Calculated properties

PBEsol run on cubic NbN in #225 finished: electronic DOS in a window of about ±0.2 eV centered on the Fermi energy = 0.433 states/eV per atom, avg. Fermi velocity vF = 9.002 10⁵ m/s, shear modulus (VRH average) = 136.9 GPa, E_VRH = 361.7 GPa, relative energy E_rel (reference: P63/mmc structure) = 151.5 meV per atom, ν (Hill average) = 0.321 [experimental value: shear modulus = 165 GPa (Voigt average of elastic constants measured by neutron scattering), Young's modulus = 400 GPa (sound velocity), Poisson's ratio = 0.26 (sound velocity)]
PBEsol run on cubic MgAgP in #216 finished: electronic DOS in a window of about ±0.2 eV centered on the Fermi energy = 0.051 states/eV per atom, C11 = 82.99 GPa, C12 = 83.31 GPa, C44 = 31.94 GPa
PBE run on tetragonal Ru2Al3 in #139, at the lattice parameters of W2Al3 finished: electronic DOS in a window of about ±0.2 eV centered on the Fermi energy = 0.319 states/eV per atom
PBEsol run on cubic LaAl2 in #227, at the lattice parameters of CaAl2 finished: electronic DOS in a window of about ±0.2 eV centered on the Fermi energy = 0.622 states/eV per atom
PBEsol run on monoclinic TaNbC2 in #12, (100) surface plane, slab thickness = 11.1 Å finished: electronic DOS in a window of about ±0.2 eV centered on the Fermi energy = 0.294 states/eV per atom
r2SCAN run on cubic YCd in #221 finished: electronic DOS in a window of about ±0.2 eV centered on the Fermi energy = 0.862 states/eV per atom, avg. Fermi velocity vF = 4.234 10⁵ m/s
PBE+D3 run on hexagonal Lu in #194, at 1.5 GPa finished: electronic DOS in a window of about ±0.2 eV centered on the Fermi energy = 1.545 states/eV per atom, avg. Fermi velocity vF = 3.416 10⁵ m/s
LDA run on rock salt ScN finished: electronic DOS in a window of about ±0.2 eV centered on the Fermi energy = 0.033 states/eV per atom